DFT results

DFT (r2SCAN) run on Ca2AgGeSi2 (space group Fmmm) finished: energy above hull = 1 meV/atom, cohesive energy = 3.90 eV/atom, states at Fermi level = 0.14 per eV per atom, unenhanced Sommerfeld coefficient = 1.92 mJ/(mol K²), density = 4.01 g/cm³
DFT (r2SCAN) run on ScIr₂ (space group P6₃/mmc) finished: energy above hull = 0.0 meV/atom, cohesive energy = 6.94 eV/atom, states at Fermi level = 0.34 per eV per atom, unenhanced Sommerfeld coefficient = 2.40 mJ/(mol K²), density = 14.39 g/cm³, formation energy with spin-orbit coupling = -0.857 eV/atom; vs experiment: ScIr2 (Fd-3m): formation enthalpy = -198.9 kJ/mol (powder, direct synthesis calorimetry)
PBEsol+DMFT run on PtRhB2 (space group I-4m2) finished: electronic heat capacity coefficient γ = 5.316 mJ/(mol K²)
DFT (r2SCAN) run on BaMg₆Zn₃ (space group P2₁/m) finished: energy above hull = 51 meV/atom, cohesive energy = 1.76 eV/atom, states at Fermi level = 0.44 per eV per atom, unenhanced Sommerfeld coefficient = 10.4 mJ/(mol K²), density = 3.44 g/cm³
PBEsol+DMFT run on WMo₂O₈ (space group P3̄m1), freestanding sheet, 2 layers finished: electronic heat capacity coefficient γ = 7.55 mJ/(mol K²)
PBEsol+DMFT run on La₂Ni₂ON₃ (space group Fmmm) finished: electronic heat capacity coefficient γ = 10.784 mJ/(mol K²)
PBEsol+DMFT run on Co₇Al (space group Fm3̄m) finished: electronic heat capacity coefficient γ = 90.16 mJ/(mol K²)
DFT (r2SCAN) run on Y₂RuPtAl₄ (space group Amm2) finished: energy above hull = 62 meV/atom, cohesive energy = 5.17 eV/atom, states at Fermi level = 0.54 per eV per atom, unenhanced Sommerfeld coefficient = 10.24 mJ/(mol K²), density = 6.33 g/cm³, formation energy with spin-orbit coupling = -0.846 eV/atom
DFT (r2SCAN) run on AgZnF4 (space group P21/c) finished: isochoric heat capacity (50 K) = 32.4 J/(mol K), isochoric heat capacity (100 K) = 74.4 J/(mol K), isochoric heat capacity (200 K) = 116.4 J/(mol K), isochoric heat capacity (298 K) = 132.0 J/(mol K), isochoric heat capacity (600 K) = 144.6 J/(mol K), isochoric heat capacity (1000 K) = 147.6 J/(mol K)
DFT (r2SCAN) run on KYCu2As2 (space group P-3m1) finished: energy above hull = 0.0 meV/atom, cohesive energy = 3.89 eV/atom, states at Fermi level = 0.15 per eV per atom, unenhanced Sommerfeld coefficient = 2.22 mJ/(mol K²), density = 5.16 g/cm³
DFT (r2SCAN) run on Ag₄Au₃ (space group Immm) finished: energy above hull = 0.0 meV/atom, cohesive energy = 3.18 eV/atom, states at Fermi level = 0.24 per eV per atom, unenhanced Sommerfeld coefficient = 3.99 mJ/(mol K²), density = 13.97 g/cm³, formation energy with spin-orbit coupling = -0.072 eV/atom
DFT (r2SCAN) run on Y₂Sc₄Sn₃O₂ (space group I4/mmm) finished: energy above hull = 33 meV/atom, cohesive energy = 5.33 eV/atom, states at Fermi level = 0.53 per eV per atom, unenhanced Sommerfeld coefficient = 13.6 mJ/(mol K²), density = 5.33 g/cm³, formation energy with spin-orbit coupling = -1.711 eV/atom
DFT (r2SCAN) run on CeTi₂O₆ (space group C2/c) finished: vibrational entropy (50 K) = 9.9 J/(mol K), vibrational entropy (100 K) = 39.6 J/(mol K), vibrational entropy (200 K) = 108.9 J/(mol K), vibrational entropy (298 K) = 170.1 J/(mol K), vibrational entropy (600 K) = 305.1 J/(mol K), vibrational entropy (1000 K) = 414.9 J/(mol K); vs experiment: CeTi2O6 (C2/m): standard entropy = 171.6 J/(mol K) (298.15 K, adiabatic calorimetry)
DFT (r2SCAN) run on Ti₄NiZn₅ (space group P4/mmm) finished: energy above hull = 64 meV/atom, cohesive energy = 3.32 eV/atom, states at Fermi level = 0.54 per eV per atom, unenhanced Sommerfeld coefficient = 12.7 mJ/(mol K²), density = 6.56 g/cm³
DFT (r2SCAN) run on MgPt₂Zn₃Si₂ (space group P3m1) finished: energy above hull = 62 meV/atom, cohesive energy = 3.81 eV/atom, states at Fermi level = 0.23 per eV per atom, unenhanced Sommerfeld coefficient = 4.24 mJ/(mol K²), density = 8.99 g/cm³, formation energy with spin-orbit coupling = -0.448 eV/atom
DFT (r2SCAN) run on perovskite KCuF3 (space group I4/mcm) finished: isochoric heat capacity (50 K) = 28.0 J/(mol K), isochoric heat capacity (100 K) = 66.0 J/(mol K), isochoric heat capacity (200 K) = 99.0 J/(mol K), isochoric heat capacity (298 K) = 111.0 J/(mol K), isochoric heat capacity (600 K) = 121.0 J/(mol K), isochoric heat capacity (1000 K) = 123.5 J/(mol K)